Simulation summary

| Crystal | Symmetry | measured | Theory | Result |
|---|---|---|---|---|
| lanthanum manganese oxide (LaMnO3) | Pnma | - | PBEsol+DMFT at 600 K | magnetic-ion contribution to the states at the poorer edge of the DMFT gap (0 if there is no gap or a wide band sets it) 0.0 %; DMFT average long-lived local moment per Mn atom 3.9 Bohr magnetons |
| K3NaO2 | P-4m2 | - | DFT-HSE06 | calculated minimum direct band gap 3.14 eV |
| Hf5Sn2Sb2 | Cmcm | - | r2SCAN+rVV10 | E_f -0.5 eV per atom |
| Ho3TaN4 | Pm-3m | - | DFT-r2SCAN | mass density 11.62 g/cc; electronic DOS g(EF) 0.192 per eV per atom |
| titanium monosilicide (TiSi) | Fm-3m | TiSi (Pnma): band gap = 0 eV (metallic, no gap) | DFT (LDA) | calculated bandgap 0.0 eV |
| SrNiGe | P6_3/mmc | SrNiGe (Pnma): volume = 22.71 Å³/atom (293 K, diffraction) | DFT-r2SCAN | average volume per atom 22 Å3/atom |
| CsWMoCl7 | P2_1 | - | r2SCAN+U+rVV10 | average volume per atom 26 Å3/atom |
| antifluorite disodium selenide | - | - | mBJ | mh* (harmonic average over directions) 1.481 m_0 |